Calculated properties

## Cs₃H₅Mn [I4/mcm]
r²SCAN results
antiferromagnetic transition temperature: 9.2 K
magnetic transition temperature from mean-field theory (MFT): 14 K
Θ_CW: -37 K
spin-wave bandwidth: 1.9 meV
maximum magnon velocity: 1.2 km/s

## LiFePO4 [Pnma]
r2SCAN+U results
antiferromagnetic transition temperature: 28 K
magnetic transition temperature from mean-field theory (MFT): 42 K
Θ_CW: -56 K
spin-wave bandwidth: 6.1 meV
maximum magnon velocity: 2.1 km/s
experiment: Néel temperature = 52 K (olivine, powder, SQUID magnetometry), Curie-Weiss temperature = -78 K (give or take 15, a mean over directions, from the magnetic susceptibility, on a single crystal)

## CuLa₂O₆Ru [P1̄]
r2SCAN+U results
antiferromagnetic transition temperature: 62 K
magnetic transition temperature from mean-field theory (MFT): 170 K
Θ_CW: 51 K
spin-wave bandwidth: 110 meV
maximum magnon velocity: 15 km/s

## AgO₄Se [Pnma]
r²SCAN results
antiferromagnetic transition temperature: 175 K
magnetic transition temperature from mean-field theory (MFT): 255 K
Θ_CW: -242 K
spin-wave bandwidth: 213 meV
maximum magnon velocity: 110 km/s
smallest spin wave velocity: 47 km/s

## FeLuO₆Te [P3̄1c]
r2SCAN+U results
antiferromagnetic transition temperature: 4.0 K
magnetic transition temperature from mean-field theory (MFT): 5.3 K
Θ_CW: -5.3 K
spin-wave bandwidth: 0.68 meV
maximum magnon velocity: 0.37 km/s
smallest spin wave velocity: 0.31 km/s

## Cu₂Fe₂O₅Se₂Sr₃ [I4/mmm]
r²SCAN results
antiferromagnetic transition temperature: 653 K
magnetic transition temperature from mean-field theory (MFT): 1400 K
Θ_CW: -1500 K
spin-wave bandwidth: 150 meV
maximum magnon velocity: 53 km/s

## CsFeP₂S₇ [C2]
r²SCAN results
antiferromagnetic transition temperature: 42 K
magnetic transition temperature from mean-field theory (MFT): 99 K
Θ_CW: -115 K
spin-wave bandwidth: 11 meV
maximum magnon velocity: 7.8 km/s

## CuPO₃F·2H₂O [P2₁/c]
r2SCAN+U+rVV10 results
antiferromagnetic transition temperature: 7.3 K
magnetic transition temperature from mean-field theory (MFT): 17 K
Θ_CW: -12 K
spin-wave bandwidth: 10 meV
maximum magnon velocity: 4.0 km/s